DFT results

When AlV4Mo5 in P4/mmm is calculated with r2SCAN, the theoretical density is 8.122 g/cm3, the average nearest-neighbor distance ⟨d_NN⟩ is 2.645 Å, the lattice parameter a is 3.078 Å, the cell parameter along the c axis is 15.34 Å and the average first-shell bond length around the V site is 2.764 Å.

When Hf3MnRu2 in P4/mmm is calculated with r2SCAN, the magnetic ordering temperature in the mean-field approximation is 1410 K, the Curie–Weiss θ is 1310 K and the spin wave (SW) bandwidth W_SW is 753 meV.

When MnGa4 in Im-3m is calculated with PBEsol (remark: not the ground state), the density of states within about 0.2 eV of the Fermi energy is 0.444 states/eV per atom, the spin polarization near the Fermi level is 44.71 %, the highest spin moment of any atom is 0.583 Bohr magnetons, the E_MAE (easy axis > 0) is 0.000 meV atom⁻¹, the magnetocrystalline anisotropy constant K (K > 0 for an easy axis) is 0.000 MJ/m³ and the μ_orb of the most magnetic element is -0.007 Bohr magnetons. Experiment gives it an ordered moment of 0.8 μB (cubic PtHg4 type, for Mn, 1.5 K, neutron powder diffraction).

When phosphorus on the zinc site (PZn) in chalcopyrite ZnGeP2 is calculated with r2SCAN with HSE06 band edges, the unpaired-electron count n_unp at a net charge of +3 is 0.00, the unpaired-electron count n_unp at a net charge of +2 is 1, the unpaired-electron count n_unp at a net charge of +1 is 0.00, the unpaired-electron count n_unp at a net charge of 0 is 1 and the unpaired-electron count n_unp at a net charge of -1 is 0.00.

We ran r2SCAN+U and HSE06 on CuCoP2O7 in P1 and found that its effective e_33 along the optimum direction is 1.09 C m⁻², its (k_t²)_max is 6.2 % and its maximum e_31,f is 2.57 C m⁻².

When glassy Te-Ge-Se (19 at.% Ge and 18 at.% Se, balance Te) is calculated with r2SCAN with HSE06's shift (remark: a learned potential made the glass), the RI at 1550 nm is 3.927.

We ran r2SCAN on BaMg6Ge2 in P4/mmm and found that its average Bader volume per Ba atom is 27.8 Å^3, its average Bader volume per Mg atom is 17.4 Å^3 and its average Bader volume per Ge atom is 41.7 Å^3.

We ran r2SCAN on TiV5 in P-1 and found that its average Bader volume per Ti atom is 11.4 Å^3 and its average Bader volume per V atom is 14.5 Å^3.